DD-RSH-CAM predicts that KTlGeCl$_5$Br (space group Imm2) (lattice fixed to that of RbTlGeCl$_5$Br) has a calculated min. direct gap of 4.350 eV.
HSE06 with spin–orbit coupling predicts that electrons in CuPtPS2 (space group Cmc21) has a peak thermoelectric power factor per relaxation time at 300 K of 21 ×10¹⁰ W/(m K² s), a peak thermoelectric power factor per relaxation time at 600 K of 55 ×10¹⁰ W/(m K² s) and a peak thermoelectric power factor per relaxation time at 900 K of 79 ×10¹⁰ W/(m K² s).
r2SCAN+rVV10 gives Er$_2$GaSe (space group Cmcm) a formation enthalpy of -1.44 eV atom⁻¹.
r2SCAN gives rock-salt NbC (space group Fm-3m) a maximum phonon frequency of 649 cm-1, an average phonon frequency of 376 cm-1, a Debye temperature from the mean phonon frequency of 720 K, a width of the widest forbidden frequency range between phonon bands of 276 cm-1, a zero-point energy (ZPE) of 69.8 meV per atom and a constant-volume specific heat (Cv, 298 K) of 0.354 J/g·K. In the lab, it shows a Debye temperature of 637 K (NaCl type, 298 K, diffraction, X-ray Debye-Waller factors).
HSE06 gives CaIrO3-type aluminum oxide (space group Cmcm) a calculated smallest direct gap of 6.49 eV and a calculated band gap in the presence of spin-orbit coupling of 6.49 eV. Measurements on Al2O3 (corundum (alpha), R-3c) find an optical gap of 8.8 eV (300 K, optical spectroscopy). Measurements on Al2O3 (α, R-3c) find a band gap of 8.8 eV (direct).
MACE-MPA-0 (machine-learned potential) gives Ag2HgSiSSe3 (space group Cm) (remark: without LO-TO splitting) a highest optical phonon frequency at Γ of 464 cm-1.
r2SCAN+rVV10 gives Sr$_6$Sn$_2$NF (space group Fm$\bar{3}$m) a main component V$_{zz}$ of the EFG tensor at Sr of -4.42 ×10²¹ V/m², an asymmetry parameter of the electric field gradient at Sr of 0.00, a magnitude of C$_Q$(Sr) of 32.6 MHz, a highest NQR transition frequency for Sr of 5.43 MHz, a main component V$_{zz}$ of the EFG tensor at Sn of 0.00 ×10²¹ V/m² and a main component V$_{zz}$ of the EFG tensor at N of 0.00 ×10²¹ V/m².
r2SCAN with spin–orbit coupling gives TiSnS3 (space group Pnma) (remark: The undoped crystal's own electrons and holes change the coefficient by 10 μV/K or more up to 10¹⁹ per cm³ at 600 K and up to 10²⁰ at 900 K, and the second set's often at heavier doping and lower temperature too. Those values hang on the gap, and on giving electrons and holes the same relaxation time. r2SCAN usually makes a gap too narrow. HSE06 gives these bands a gap of 0.82 eV) an undoped electrical conductivity over relaxation time at 300 K of 0.0021 ×10¹⁸ per Ω m s, an undoped electrical conductivity over relaxation time at 600 K of 0.22 ×10¹⁸ per Ω m s and an undoped electrical conductivity over relaxation time at 900 K of 1.2 ×10¹⁸ per Ω m s.
r2SCAN+rVV10 gives the (103) surface of SrSn4Te5 (space group Immm) (ending in half a plane of SrTe over SnTe, from the bulk band edges) a surface EA of 3.50 eV.
r2SCAN predicts that Ag$_2$Au$_2$Sn (space group P4/mbm) has a mean atomic volume of 19.6 Å^3/atom.
r2SCAN predicts that ZnBe3Se4 (space group P-43m) has a largest principal value of the r2SCAN BTE lattice thermal conductivity tensor at 300 K of 28.81 W m-1 K-1.
r2SCAN with spin–orbit coupling gives electrons in the conduction band of BiInF$_6$ (space group R$\bar{3}$) a Seebeck coefficient (1e+18 cm⁻³ doping, 600 K) of -723 uV/K, a Seebeck coefficient (1e+19 cm⁻³ doping, 600 K) of -525 uV/K, a Seebeck coefficient (1e+20 cm⁻³ doping, 600 K) of -328 uV/K and a Seebeck coefficient (1e+21 cm⁻³ doping, 600 K) of -144 uV/K.